[DFT-r2SCAN] cubic RhAl3 (space group Pm-3m): electronic density of states near the Fermi level (within about 0.2 eV) = 0.280 states/eV per atom
[DFT-r2SCAN] Cu2Al3 (space group P-3m1), +2% biaxial strain in the (0001) plane, other dimensions held: electronic density of states near the Fermi level (within about 0.2 eV) = 0.237 states/eV per atom, energy difference ΔE with respect to the unstrained lattice = 10.42 meV per atom, average in-plane normal stress (+ tensile, − compressive) = 5.372 GPa
[DFT-r2SCAN] TaSSe, nanosheet, bilayer, one layer rotated by 180°, Se directly above S: electronic density of states near the Fermi level (within about 0.2 eV) = 0.766 states/eV per atom
[DFT-PBEsol] tetragonal TiAg2Al (space group P4mm), using the TiCu2Al cell parameters: electronic density of states near the Fermi level (within about 0.2 eV) = 0.574 states/eV per atom, mean Fermi velocity ⟨vF⟩ = 4.088 10⁵ m/s, ħω_p (directional average) = 4.914 eV, free-carrier plasma energy in the ab plane = 4.997 eV, Drude ħω_p (c-axis component) = 4.743 eV, ρ × λ (directional average) = 9.997 10⁻¹⁶ Ω m²
[LDA (VWN)] rhombohedral ZrTaC2 (space group R-3m): electronic density of states near the Fermi level (within about 0.2 eV) = 0.286 states/eV per atom, mean Fermi velocity ⟨vF⟩ = 7.181 10⁵ m/s
[DFT-PBE] 4H-Au (space group P63/mmc): electronic density of states near the Fermi level (within about 0.2 eV) = 0.292 states/eV per atom, mean Fermi velocity ⟨vF⟩ = 13.04 10⁵ m/s
[DFT-r2SCAN] AuCu3-type ScGa3: electronic density of states near the Fermi level (within about 0.2 eV) = 0.414 states/eV per atom, ħω_p (directional average) = 7.138 eV, ρ × λ (directional average) = 8.912 10⁻¹⁶ Ω m²
[DFT-r2SCAN] B2 PdCu (space group Pm-3m), uniaxially strained by +2% along [110], zero transverse strain (remark: doubtful): electronic density of states near the Fermi level (within about 0.2 eV) = 0.576 states/eV per atom
[PBE+D3(BJ)] beta-Sn, ε_biax = +2.4% in the (001) plane, all other strains zero: electronic density of states near the Fermi level (within about 0.2 eV) = 0.505 states/eV per atom, mean Fermi velocity ⟨vF⟩ = 12.55 10⁵ m/s, ħω_p (directional average) = 8.882 eV, free-carrier plasma energy in the ab plane = 9.172 eV, Drude ħω_p (c-axis component) = 8.273 eV, ρ × λ (directional average) = 8.486 10⁻¹⁶ Ω m²
[DFT-PBE] B2 RuAl: electronic density of states near the Fermi level (within about 0.2 eV) = 0.791 states/eV per atom, mean Fermi velocity ⟨vF⟩ = 5.567 10⁵ m/s, ħω_p (directional average) = 7.832 eV, ρ × λ (directional average) = 5.574 10⁻¹⁶ Ω m²
[WC] SnWO3, nanosheet: electronic density of states near the Fermi level (within about 0.2 eV) = 0.552 states/eV per atom
[DFT-PBE] cubic YS (space group Fm-3m), using the YSe cell parameters: electronic density of states near the Fermi level (within about 0.2 eV) = 0.548 states/eV per atom, mean Fermi velocity ⟨vF⟩ = 7.424 10⁵ m/s, Hill shear modulus = 28.47 GPa, Young's modulus (Voigt–Reuss–Hill average) = 72.04 GPa, elastic constant C11 = 119.5 GPa, elastic constant C12 = 16.92 GPa [measured: YS (Fm-3m): shear modulus 48.9 GPa (from the elastic constants, on a single crystal); unstrained YS (Fm-3m): Young's modulus 125.5 GPa (single crystal, isotropic average of ultrasonic single-crystal elastic constants), C11 250 GPa, C12 20 GPa]